Within r2SCAN+rVV10, Ba4NpS6 (R-3c) is found to have a site moments (Np) of 2.93 μB.
Within G0W0+BSE, PbSi4O9 (P-6c2) is found to have a binding energy of the lowest direct exciton of 0.912 eV and a refractive index at 589 nm with excitons of 1.879.
zuktamrurite (FeP2) was studied in HSE06, where its calculated band gap equals 1.57 eV. Measurements on it find a band gap of 0.37 eV.
Within r2SCAN, A15 Ti3Sb is found to have an absorption of a small sphere in water (400 to 700 nm) of 18 μm²/μm³ and an absorption of a small sphere in water (700 to 1350 nm) of 4.4 μm²/μm³.
Within r2SCAN+D4, chalcopyrite CuAlSe2 (I-42d) is found to have a formation energy of -0.74 eV per atom.
Sc4MgPd5 (P4/mmm) was studied in r2SCAN, where its colour CIELAB (L*) equals 75, its colour CIELAB (a*) equals 3, its colour CIELAB (b*) equals 24 and its colour CIELAB (C*) equals 24.
InIr4Se8 (F-43m) was studied in r2SCAN, where its elastic constant (C11) equals 93.6 GPa, its elastic constant (C12) equals 62.5 GPa and its elastic constant (C44) equals 28.2 GPa.
Within SevenNet-l3i5 (machine-learned potential), Ba2CaRuSe6 (I4/m) is found to have a shear modulus (Hill average) of 12.61 GPa, a Young's modulus (Hill average) of 34.37 GPa, an elastic constant C11 of 65.55 GPa, an elastic constant C12 of 53.17 GPa, an elastic constant C13 of 19.51 GPa and an elastic constant C33 of 65.87 GPa.